DFT results

- CaCoFe₇O₂₄Sr₇ (space group R3m, no. 160): r²SCAN+U magnetisation μ_0M 0.75 T, spin polarization P at the Fermi energy 80 %
- Ga3AlP4 (space group I-42m): r2SCAN Ga RMS displacement per axis at 0 K 0.042 Å, Al RMS displacement per axis at 0 K 0.050 Å, P RMS displacement per axis at 0 K 0.047 Å
- C₃Ca₃Se (space group Cmmm, no. 65): r²SCAN shifted to the HSE06 gap direct absorption onset at α = 10 μm⁻¹ 2.49 eV, theoretical maximum power conversion efficiency of a 0.5 μm thick solar cell from direct absorption 27.5 %
- P21/m HfTe3(10-1) on F-43m SiC(110), fit 2: r²SCAN+rVV10 (remark: this method failed a lab check: work of separation) work per unit area to separate the interface into two free surfaces 0.975 J m-2
- Sc₂CoZn intermetallic (space group Fm3̄m, no. 225): r2SCAN mean Bader effective charge Q_B of Sc 1.44 e, mean Bader effective charge Q_B of Co -1.54 e, mean Bader effective charge Q_B of Zn -1.33 e
- lanthanum technetium oxide La₂Tc₂O₉ (space group P1̄, no. 2): r2SCAN effective mass of electrons 8.60 m₀
- La2HBr3 (space group C2/m): r²SCAN+rVV10 calculated band gap 0.24 eV
- CuP2O6 (space group C2/c): r2SCAN V/N 11.3 A^3/atom
- BaLa5Sn3 (space group P63/mcm): r2SCAN size of the spin moment per barium atom with spin-orbit interaction included 0.17 μ_B, net spin moment μ_S from a spin-orbit calculation 4.15 μB per formula unit
- potassium nickel antimonide K₂NiSb₂ (space group Cmcm, no. 63): r²SCAN+rVV10 electron effective mass along [100] 0.074 m₀, electron mass parallel to the c-axis 0.88 m₀, b-axis electron effective mass 25 m₀
- AsBaMn₂O₈V (space group I4̄2d, no. 122): r²SCAN+U V/N 13.2 A^3/atom
- NiAg₄Cu₂ intermetallic (space group I4/mmm, no. 139): SevenNet-0 (machine-learned potential) (remark: without LO-TO splitting) highest Γ-point phonon frequency 235 cm-1
- VCuPd₂ intermetallic (space group P4/mmm, no. 123): r2SCAN lattice constant a 2.734 Å, c 7.265 Å, ρ 10.01 g/cm3, average distance from each atom to its closest neighbor 2.652 Å, average distance d_avg from Cu to the 12 nearest atoms 2.679 Å, average distance d_avg from Pd to the 12 nearest atoms 2.680 Å
- a-Ge–Te–Se (27 at.% Ge, 39 at.% Te and 34 at.% Se): r²SCAN+rVV10 (remark: a learned potential made the glass) mass density 4.869 g/cm3, modulus of elasticity 18.0 GPa, average coordination number 2.55, average distance between bonded atoms 2.526 Å, formation energy -0.0629 eV atom⁻¹
- yttrium titanium aluminum carbide Y₂TiAlC (space group P4/mmm, no. 123): HSE06 (remark: doubtful: it includes the strain energy of another functional's geometry) ΔH_f -0.49 eV atom⁻¹
- TiMo2NbC4 (space group C2/m), (010) surface, 6.1 Å film: r2SCAN DOS within ~0.2 eV of E_F 0.555 states/eV per atom
- ordered W₀.₈Mo₀.₂ (space group I4/m, no. 87): r2SCAN V/N 15.8 A^3/atom
- monoclinic BiSe₂(100) grown on cubic InAs(110): r²SCAN+rVV10 shortest interatomic distance across the interface 2.61 Å
- CsTbZnSe3 (space group Cmcm), Se vacancy, site 8f at 0 0.38 0.56: r²SCAN+rVV10 with HSE06 band edges (remark: further charges may be stable) no. of unpaired e⁻ (charge +2) 0.00, no. of unpaired e⁻ (charge +1) 1, no. of unpaired e⁻ (charge 0) 0.00
- SrCu₂Ga intermetallic (space group R3̄m, no. 166): r2SCAN density of states at the Fermi level 0.45 per eV per atom
- MgPbSSe (space group R3m), +2.4% uniaxial strain along [0001]: PBEsol lowest optical phonon frequency at Γ (imaginary shown as negative) 71.83 cm-1
- Ba4P2S (space group Fd-3m): r2SCAN Poisson's ratio (Hill) 0.400
- rhombohedral LN (space group R3c, no. 161): HSE06 V/N 10.5 A^3/atom; vs measured: volume 10.61 Å³/atom (293 K, diffraction)
- tungsten silicide W₃Si₄ (space group I4/mmm, no. 139): r2SCAN reflectivity at 450 nm 47 %, reflectivity at 550 nm 50 %, reflectivity at 633 nm 51 %, reflectivity at 650 nm 51 %
- Ag₄La₃O₂P₄ (space group I4/mmm, no. 139): r2SCAN La 5d PDOS per atom integrated over occupied states 1.6, band center ε_5d − E_F of occupied La states -3.30 eV, La 4f PDOS per atom integrated over occupied states 0.2, band center ε_4f − E_F of occupied La states -2.34 eV, Ag 4d PDOS per atom integrated over occupied states 9.8, band center ε_4d − E_F of occupied Ag states -4.94 eV
- EuRuGa (space group P4/nmm): r2SCAN interband contribution to ε_2 at 0.5 eV 28, interband contribution to ε_2 at 0.75 eV 22, interband contribution to ε_2 at 1 eV 15, interband contribution to ε_2 at 1.25 eV 16, interband contribution to ε_2 at 1.5 eV 16, interband contribution to ε_2 at 2 eV 16
- AuBe5-type Ni₅Zr(111) (space group F4̄3m, no. 216), Ni-terminated, with Ni and Zr beneath and, on the other side, terminated by 3 Ni, with Zr beneath: r2SCAN average surface energy 2.32 J m-2, directionally averaged mean tensile surface stress f 1.1 N/m
- TiSi₂(021) (Cmcm) grown on orthorhombic perovskite YScO₃(100): r²SCAN+rVV10 shortest interatomic distance across the interface 1.73 Å, interface dipole (ID) 1.97 eV
- film of TiN(001) on orthorhombic perovskite-type NaTaO₃(120): r²SCAN+rVV10 (remark: this method failed a lab check: a work of adhesion's change between two substrates) reversible work per unit area to separate the interface into two free surfaces 0.67 J m-2, work of adhesion (lesser of the work of separation and twice the metal surface energy) 0.67 J m-2, contact angle 129 deg
- BO₄W (space group Amm2, no. 38): r²SCAN+U calculated minimum direct energy gap 2.15 eV, calculated E_g^SOC 1.56 eV
- CGe₃Si₄ (space group P3m1, no. 156), Sn-for-C substitution (Sn_C), 1/4 substitution: HSE06 energy of substitution -2.74 eV
- ZrTa₂Al₄ intermetallic (space group I4/mmm, no. 139): PBEsol V/N 17.3 A^3/atom